Simulation summary

formula & symmetry & case & expt. & functional & remark & result \\
\hline
Hg0.1875Zn0.8125S0.375Te0.625/InP on InP(110) & - & - & - & HSE06 + SOC & this method failed a lab check: barrier for electrons & conduction band offset E$_{c}$(InP) − E$_{c}$(Hg$_{0.1875}$Zn$_{0.8125}$S$_{0.375}$Te$_{0.625}$) -0.226 eV \\
Fe7B3 & P63mc & - & - & r²SCAN & - & bulk modulus K 214 GPa \\
Y3Se2 & P-3m1 & - & - & r2SCAN+rVV10 & - & minimum yttrium–selenium bond distance d$_{min}$ 2.84 Å \\
AgAlSeS & Cc & F dopant on a S site ($\mathrm{F_{S}}$) & - & HSE & - & ε(-1/+1) − E$_{v}$ 2.01 eV; E$_{c}$ − ε(-1/+1) 0.67 eV \\
CuPd (110)/OsO$_{2}$ (110) (rutile type) & - & - & - & r2SCAN+rVV10 & - & separation work 1.93 J m⁻²; work of adhesion (capped at twice the metal surface energy) 1.93 J m⁻²; θ$_{c}$ 91 °; interfacial distance 1.62 Å \\
AuCr$_{4}$Se$_{8}$ & F$\bar{4}$3m & - & - & HSE & - & calculated energy gap 0.00 eV \\
BiSc$_{3}$O$_{6}$ & Pcca & - & - & r2SCAN+rVV10 & - & enthalpy of formation -3.20 eV per atom \\
Pnma Sb2Se3(101) on Fm-3m MgO(100) & - & - & - & r2SCAN+rVV10 & - & ideal work of separation (W$_{sep}$) 0.27 J m⁻²; shortest film–substrate distance 2.88 Å; interface dipole (ID) 0.07 eV \\
BaSr$_{4}$Co$_{2}$N$_{4}$ & P4/ncc & - & - & r²SCAN & - & maximum integrated spin magnetization within an atomic sphere 1.59 μ_B; altermagnetic stabilisation energy, min E$_{other}$ − min E$_{AM}$ -0.3 meV per magnetic atom \\
Rb$_{3}$PaPu$_{2}$S$_{6}$ & C2/m & - & - & r2SCAN+rVV10 & - & net spin moment 1.00 Bohr magnetons per atom \\
lanarkite (Pb$_{2}$O(SO$_{4}$)) & - & - & refractive index 2.036 (visible-light mineral optics) & HSE & - & optical dielectric constant 3.66; index of refraction (n) 1.91; double refraction 0.100; sub-bandgap reflectance 0.098; electronic contribution to the polarizability 14.1 Å³ per formula unit \\
In4AsP3 & Cm & - & - & GFN1-xTB (tight binding) & - & atomic volume 26.9 Å^3/atom \\
La7PCl12 & R-3 & - & - & HSE & - & calculated smallest direct gap 0.26 eV; calculated band gap in the presence of spin-orbit coupling 0.26 eV; calculated minimum direct band gap with spin-orbit coupling 0.26 eV \\
Cu$_{2}$SiSe$_{3}$ & Imm2 & (010) surface, 11.5 Å film & - & vdW-DF3-opt1 & - & DOS within ~0.2 eV of E$_{F}$ 0.077 states/eV per atom \\
Ba$_{3}$Pd$_{3}$Cu & - & film with its surfaces parallel to the (001) planes, about 15 Å thick (on the ordered crystal's own axes) & - & HSE & - & calculated energy gap 0.00 eV \\
vaterite-type ErBO$_{3}$ & C2/c & - & - & HSE & 4f levels left out & calculated smallest direct gap 7.47 eV \\